First-principles data

Task: estimate the r2SCAN+U result for PaMn2AgO6 in R3, rhombohedral.
Answer: ΔHf -2.3 eV atom⁻¹

Q: What does optB86b-vdW give for SbI5Cl4 in P1, triclinic?
A: The interchain Eb is 110 meV/Å and the excess energy of a freestanding 1D chain over the lowest-energy crystal is 130 meV/Å.

Q: What does r2SCAN+rVV10 with HSE06 band edges give for the SiB3(110) [Imma]/ScAlN2(100) [Pmc21] [wurtzite (11-20)] heterointerface?
A: The valence-band edge of SiB3 above that of ScAlN2 is 1.43 eV and the conduction-band edge of SiB3 above that of ScAlN2 is -0.594 eV.

Q: What does r2SCAN+U give for Tc3AlCu3LaO12 in P2/c, monoclinic?
A: The bulk modulus B is 226 GPa.

Task: estimate the r2SCAN with HSE06's shift result for amorphous Ta0.65Bi0.13Si0.09Te0.13O2.26 (remark: a learned potential made the glass).
Answer: computed optical gap E_opt from Tauc extrapolation 4.501 eV and n at 633 nm 2.091

Task: estimate the r2SCAN+rVV10 result for HgGeI2 in R3m.
Answer: energy offset between the first and second valence bands 1.21 eV

Task: estimate the r2SCAN meta-GGA result for AlNi9Cr2 in P4/mmm, tetragonal.
Answer: unscreened Drude plasma energy 3.08 eV, minimum unscreened ħω_p over polarizations 2.43 eV, lowest plasmon energy 12.14 eV, quasi-static Q_LSPR (−ε1/ε2) at 633 nm 0.37, αs (opaque sample) 33 % and luminous transmittance of a 10 nm thick film 14 %

Q: What does DFT (PBEsol) give for ZnNiHfMg in F-43m, cubic?
A: The min. optical phonon freq. at Γ (imag. as negative) is 119.6 cm^-1, the electron-phonon coupling strength λ is 0.346 and the electron mean free path λ (300 K) is 6.383 nm.

Q: What does r2SCAN+U+rVV10 give for MnCs2Br2Cl4 in I4/mmm, tetragonal?
A: The Vzz(Cl) is 19.3 ×10²¹ V/m², the electric field gradient asymmetry η at the chlorine nucleus is 0.01, the magnitude of e²qQ/h at the Cl site is 38.0 MHz and the highest nuclear quadrupole resonance frequency of chlorine is 19.0 MHz.

Q: What does r2SCAN meta-GGA give for a (110) film of Pt3Fe2V (film thickness ca. 8 Å, Miller indices {110} in the underlying tetragonal lattice, Co substitution at the outermost Fe positions) (remark: doubtful)?
A: The density of states within about 0.2 eV of the Fermi energy is 0.773 states/eV per atom, the spin polarization around the Fermi energy is -28.38 % and the maximum site-projected spin moment is 3.282 μB.

Task: estimate the r2SCANh result for InTe in R3m.
Answer: computed lowest direct bandgap 1.107 eV
In the lab, InTe (I4/mcm) shows a band gap of 0.22 eV (polycrystal, optical absorption).

Q: What does r2SCAN+rVV10 give for LaRh2(111) [Fd-3m]/MgB9N(0001) [R-3m]?
A: The shortest film–substrate distance is 2.08 Å and the interfacial dipole energy is -1.30 eV.